First-principles data

With r2SCAN+rVV10, we obtain for tetragonal K2PdI6 [I4/mmm, no. 139] a ΔE vs. competing phases of 27 meV atom⁻¹.

Calculations on tetragonal BaSrIrH5 [P4/nmm, no. 129] with DFT-HSE06 yield a calculated band gap of 0.96 eV.

Calculations on cubic antiperovskite Ca3NSb (-2% biaxial strain in the (111) plane) with DFT-PBEsol (remark: doubtful: the gap is so narrow that the bands may be inverted) yield an electron effective mass of 0.11 m0.

With r2SCAN, from the optical spectrum, we obtain for orthorhombic LuOsSi [Pnma, no. 62] an ω_p,intra of 3.21 eV.

With SevenNet-0 (machine-learned potential), we obtain for monoclinic silver(I) carbonate a volume of 13.5 Å³ per atom. Measurements on it find a volume of 12.57 Å³/atom (diffraction).

Calculations on tetragonal HgICl [I-4m2, no. 119] with HSE06+D3 yield a magnetic moment of 0.00 μB/atom.

With CHGNet 0.3.0+D3(BJ) (machine-learned potential), we obtain for a nanosheet of WSeTe (two layers, parallel, Te over a hollow) an interlayer binding energy of the bilayer of 0.574 J/m^2.

Calculations on trigonal SnReSSe3 [P3m1, no. 156] (-3% biaxial strain in the (0001) plane) with PBE+D3(BJ) yield a calculated band gap of 0.00 eV.

With DFT-r2SCAN, we obtain for tetragonal PrPdSi3 [I4mm, no. 107] a volume of 18.1 Å³ per atom.

Calculations on tetragonal UIr2Si2 [P4/nmm, no. 129] with DFT-r2SCAN yield a highest magnetic moment on any atom of 2.17 Bohr magnetons, a magnetization of 0.00 T, an abs(P(E_F)) of 0.0 % and an E(lowest non-FM order) − E(FM) of -39 meV per magnetic atom. Experimentally, it has an ordered moment of 0.1 μB (for U, neutron diffraction).

With DFT-r2SCAN, we obtain for orthorhombic YB3C3 [Cmme, no. 67] an enthalpy of formation of -0.32 eV atom⁻¹.

Calculations on rhombohedral NaLuO2 [R-3m, no. 166] with DFT-r2SCAN yield an enthalpy of formation of -3.06 eV atom⁻¹.

With r2SCAN+U, we obtain for rhombohedral K3CrF6 [R-3, no. 148] a ρ_calc of 2.89 g/cm³.

Calculations on trigonal Ac2O2(CN2) [P-3m1, no. 164] with r2SCAN+rVV10 yield an enthalpy of formation of -2.32 eV atom⁻¹.

With DFT-r2SCAN, we obtain for CeSc4Al5 [R-3m] a magnetic moment of 0.00 μB/atom.

With r2SCAN, for the best-conducting or the mean polarisation, we obtain for tetragonal BaIn4Pb4 [I4/mmm, no. 139] an energy of the lowest-lying plasmon mode for the most conducting or the mean polarization of 10.66 eV.

Calculations on RbNb(BO3)2 [R-3m] with DFT-r2SCAN yield a ρ_calc of 3.74 g/cm³ and a cohesive energy (E_coh) of 6.35 eV atom⁻¹.

Calculations on Ge3(BO3)4 [I-43d] with DFT-r2SCAN yield a volume of 15.1 Å³ per atom.

Calculations on NaGe2 [P-3m1] (on the lattice of SrGe2) with DFT-PBE yield a lowest optical phonon frequency at Γ (imaginary shown as negative) of 88.77 cm⁻¹.

Calculations on rhombohedral Li2V3O7 [R3, no. 146] with r2SCAN+U yield a ρ_calc of 3.84 g/cm³ and a ΔE vs. competing phases of 116 meV atom⁻¹.

With DFT-r2SCAN, we obtain for tetragonal KRuO2(OH) [I4_1/amd, no. 141] a calculated lowest direct bandgap of 0.48 eV.

Calculations on gamma-PdCl2 [P21/c] with HSE06+D3 yield a volume of 21.5 Å³ per atom. In experiments on PdCl2 (Pnnm), the volume is 23.33 Å³/atom (diffraction).

With DFT-r2SCAN, we obtain for orthorhombic CsCu2I3 [Cmcm, no. 63] a magnetic moment of 0.00 μB/atom.

With DFT-r2SCAN, we obtain for orthorhombic Ba2CuSe [Cmcm, no. 63] a ρ_calc of 4.82 g/cm³, a ΔE vs. competing phases of 70 meV atom⁻¹, a cohesive energy (E_coh) of 3.77 eV atom⁻¹ and a DOS at E_F of 0.65 per eV per atom.

Calculations on 1T-platinum(IV) sulfide with r2SCAN+D4 yield a volume of 18.9 Å³ per atom. Measurements on it find a volume of 18.26 Å³/atom (diffraction).

Calculations on tetragonal Hf2CuAl5 [P4/mmm, no. 123] with phonons alone in r2SCAN, at 300 K yield an electron mean free path λ at 300 K (r2SCAN) of 17.6 nm.

With HSE06@PBE, we obtain for orthorhombic ordered Sn0.5Si0.5O2 [Cmmm, no. 65] a calculated minimum direct band gap of 4.038 eV.

With r2SCAN+rVV10, we obtain for rhombohedral Tl2Ba2Se3 [R-3m, no. 166] an enthalpy of formation of -1.55 eV atom⁻¹.

With PBEsol+D3, we obtain for rock-salt potassium hydride an electron effective mass of 0.47 m0.

Calculations on monoclinic KCuNb2O6 [C2/m, no. 12] with DFT-HSE06 yield a calculated band gap of 3.11 eV.

Calculations on monoclinic ZnAsP [P2_1, no. 4] with DFT-HSE06 yield a calculated lowest direct bandgap of 2.29 eV, a ρ_calc of 4.19 g/cm³ and a ΔE vs. competing phases of 58 meV atom⁻¹.

Calculations on hexagonal NaNbO2 [P6_3/mmc, no. 194] with DFT-r2SCAN yield an enthalpy of formation of -2.47 eV atom⁻¹.